Task: estimate the HSE06 hybrid DFT result for ZrAgAl [No. 187] (-1.5% uniaxial strain along [0001]).
Answer: lowest optical-branch frequency at the BZ center (negative for an imaginary mode) 111.2 1/cm

Task: estimate the r2SCAN meta-GGA result for a Ti/Cd2SeTe(001) Schottky junction.
Answer: interfacial energy -0.764 J/m2

Q: What does r2SCAN+rVV10 give for C4H10N8O8 [No. 14]?
A: The E_f is -0.2 eV per atom.

Task: estimate the r2SCAN with spin–orbit coupling result for Nb2PdSe2S4 [C2/m] (remark: The undoped crystal's own electrons and holes change the coefficient by 10 μV/K or more up to 10²¹ per cm³ at 300 K, up to 10²¹ at 600 K and up to 10²¹ at 900 K, and the second set's often at heavier doping and lower temperature too. Those values, of which some even have their sign reversed, hang on the overlap, and on giving electrons and holes the same relaxation time. r2SCAN can close a real gap).
Answer: undoped conductivity σ divided by scattering time τ at 300 K 85 ×10¹⁸ per Ω m s, undoped conductivity σ divided by scattering time τ at 600 K 82 ×10¹⁸ per Ω m s and undoped conductivity σ divided by scattering time τ at 900 K 80 ×10¹⁸ per Ω m s

Q: What does r2SCAN meta-GGA give for SrCaRu2Si4 [No. 6]?
A: The strontium electric field gradient (V_zz) is 0.69 ×10²¹ V/m², the η of the EFG at Sr is 0.77, the magnitude of the Sr quadrupole coupling constant is 5.12 MHz, the highest pure quadrupole resonance frequency of strontium is 0.811 MHz, the calcium electric field gradient (V_zz) is -0.21 ×10²¹ V/m² and the η of the EFG at Ca is 0.54.

Q: What does r2SCAN meta-GGA give for the neutral V(O) defect in AgHgRu2O7 [No. 74] (O-rich)?
A: The formation energy is 0.9 eV.

Q: What does r2SCAN+rVV10 give for Rb3Sc2PuS6 [No. 12]?
A: The S 3p PDOS per atom integrated over occupied states is 4.9 and the occupied S 3p band center relative to the valence band maximum is -2.88 eV.

Task: estimate the rVV10 result for CdSnGe2O6 [No. 146] (remark: doubtful: it relaxed to a cell whose proportions differ from the given one's by over 8%).
Answer: lowest optical-branch frequency at the BZ center (negative for an imaginary mode) 81.27 1/cm

Task: estimate the r2SCAN+rVV10 with dielectric-dependent hybrid r2SCAN band edges result for cubic GaAs(110) with a tetragonal CuGaSe2(110) overlayer.
Answer: valence band offset E_v(CuGaSe2) − E_v(GaAs) -0.15 eV

Q: What does r2SCAN+rVV10 give for In5P3Te3 [No. 7]?
A: The shear modulus of elasticity is 23 GPa and the modulus of elasticity is 60 GPa.

Q: What does r2SCAN+rVV10 give for hexagonal NbN(10-10) on orthorhombic Ca2SnO4(111) (remark: this method failed a lab check: work of separation)?
A: The work of interfacial separation is 1.29 J/m2.

Task: estimate the HSE06 hybrid DFT result for Ba2AgAu4Sb3 [No. 115].
Answer: density of states N(E) averaged over approximately E_F ± 0.2 eV 0.226 states/eV per atom

Task: estimate the r2SCAN meta-GGA result for CeMnNi4 [F-43m].
Answer: relative change in magnetic moment per unit volumetric strain, (dM/M)/(dV/V) 0.81 and bulk modulus 146 GPa

Task: estimate the r2SCAN meta-GGA result for L12 TaIr3.
Answer: V/N 15 A^3/atom
Experiment gives it a volume of 14.70 Å³/atom (diffraction).

Task: estimate the r2SCAN meta-GGA result for the (01-12) surface plane of Hf5S8 [No. 166] (top layer Hf3S4, then Hf2S4 and, on the other side, top layer Hf2S4, then Hf3S4).
Answer: average surface energy of the two slab faces 0.57 J/m2 and average of the principal surface stresses (mean of both faces, tension positive) 1.1 N/m

Q: What does r2SCAN meta-GGA give for SrCoIrB2 [No. 119]?
A: The E_f is -0.5 eV per atom.